First-principles data

## C4H6CuN3 (I-42d)
r²SCAN+rVV10 results
rate of change of the band gap with pressure: -109 meV/GPa
calculated band-gap deformation potential dE_g/d ln V: 2.84 eV
calculated dE_g^dir/d ln V: 2.02 eV
bulk modulus of elasticity: 26.1 GPa

## MnSeS (R3m)
r²SCAN+rVV10 results
rate of change of the band gap with pressure: -63.5 meV/GPa
calculated band-gap deformation potential dE_g/d ln V: 1.91 eV
calculated dE_g^dir/d ln V: 1.04 eV
normalized volume derivative of the magnetic moment, (V/M)(dM/dV): 0.27
bulk modulus of elasticity: 30.0 GPa

## hexagonal CsGaSiO4 (P6_3)
DFT-r2SCAN results
rate of change of the band gap with pressure: 70.7 meV/GPa
calculated band-gap deformation potential dE_g/d ln V: -4.91 eV
calculated dE_g^dir/d ln V: -5.12 eV
bulk modulus of elasticity: 69.4 GPa

## cubic TiCoRuAl (F-43m)
DFT-r2SCAN results
rate of change of the band gap with pressure: 2.3 meV/GPa
calculated band-gap deformation potential dE_g/d ln V: -0.49 eV
calculated dE_g^dir/d ln V: -0.52 eV
bulk modulus of elasticity: 216 GPa

## orthorhombic TbPS (Pnma)
DFT-r2SCAN results
remark: 4f levels left out
rate of change of the band gap with pressure: -22.8 meV/GPa
calculated band-gap deformation potential dE_g/d ln V: 1.99 eV
bulk modulus of elasticity: 87.5 GPa

## monoclinic GaAlSe3 (Cc)
r²SCAN+rVV10 results
rate of change of the band gap with pressure: 21.2 meV/GPa
calculated band-gap deformation potential dE_g/d ln V: -0.81 eV
calculated dE_g^dir/d ln V: -2.18 eV
bulk modulus of elasticity: 38.1 GPa

## SrLa2RhO6 (P21/c)
DFT-r2SCAN results
rate of change of the band gap with pressure: -12.6 meV/GPa
calculated band-gap deformation potential dE_g/d ln V: 1.72 eV
calculated dE_g^dir/d ln V: 1.05 eV
normalized volume derivative of the magnetic moment, (V/M)(dM/dV): 0.13
bulk modulus of elasticity: 136 GPa

## lanthanum ytterbium oxide perovskite
DFT-r2SCAN results
rate of change of the band gap with pressure: 0.7 meV/GPa
calculated band-gap deformation potential dE_g/d ln V: -0.10 eV
calculated dE_g^dir/d ln V: -0.15 eV
normalized volume derivative of the magnetic moment, (V/M)(dM/dV): 0.01
bulk modulus of elasticity: 150 GPa

## C16H12N2O2 (P-1)
r²SCAN+rVV10 results
rate of change of the band gap with pressure: -88.5 meV/GPa
calculated band-gap deformation potential dE_g/d ln V: 1.38 eV
calculated dE_g^dir/d ln V: 0.91 eV
bulk modulus of elasticity: 15.5 GPa

## hexagonal gadolinium(III) hydroxide
DFT-r2SCAN results
rate of change of the band gap with pressure: 33.9 meV/GPa
calculated band-gap deformation potential dE_g/d ln V: -2.60 eV
calculated dE_g^dir/d ln V: -2.60 eV
normalized volume derivative of the magnetic moment, (V/M)(dM/dV): 0.01
bulk modulus of elasticity: 76.7 GPa

## HgCd4Se5 (P3m1)
r²SCAN+rVV10 results
rate of change of the band gap with pressure: 32.5 meV/GPa
calculated band-gap deformation potential dE_g/d ln V: -1.75 eV
calculated dE_g^dir/d ln V: -1.75 eV
bulk modulus of elasticity: 53.8 GPa

## triclinic C30H34Co2N4O8 (P-1)
r²SCAN+rVV10 results
rate of change of the band gap with pressure: -33.1 meV/GPa
calculated band-gap deformation potential dE_g/d ln V: 0.54 eV
calculated dE_g^dir/d ln V: 0.54 eV
normalized volume derivative of the magnetic moment, (V/M)(dM/dV): 0.00
bulk modulus of elasticity: 16.2 GPa

## monoclinic SRO (SrRuO3) (P2_1/m)
DFT-r2SCAN results
rate of change of the band gap with pressure: -10.4 meV/GPa
calculated band-gap deformation potential dE_g/d ln V: 1.36 eV
calculated dE_g^dir/d ln V: 0.64 eV
normalized volume derivative of the magnetic moment, (V/M)(dM/dV): 0.13
bulk modulus of elasticity: 131 GPa
experiment: SrRuO3 (Pnma): bulk modulus 171.5 GPa (polycrystal, speeds of sound)

## hexagonal BaZnOTe (P6_3mc)
r²SCAN+rVV10 results
rate of change of the band gap with pressure: 49.3 meV/GPa
calculated band-gap deformation potential dE_g/d ln V: -2.44 eV
calculated dE_g^dir/d ln V: -2.44 eV
bulk modulus of elasticity: 49.6 GPa

## cubic Y3Au3Sb4 (I-43d)
DFT-r2SCAN results
rate of change of the band gap with pressure: 0.0 meV/GPa
calculated band-gap deformation potential dE_g/d ln V: 0.00 eV
calculated dE_g^dir/d ln V: -1.30 eV
bulk modulus of elasticity: 86.2 GPa

## monoclinic C10H5Ag2N3O4 (Cc)
r²SCAN+rVV10 results
rate of change of the band gap with pressure: -61.5 meV/GPa
calculated band-gap deformation potential dE_g/d ln V: 1.09 eV
calculated dE_g^dir/d ln V: 0.24 eV
bulk modulus of elasticity: 17.8 GPa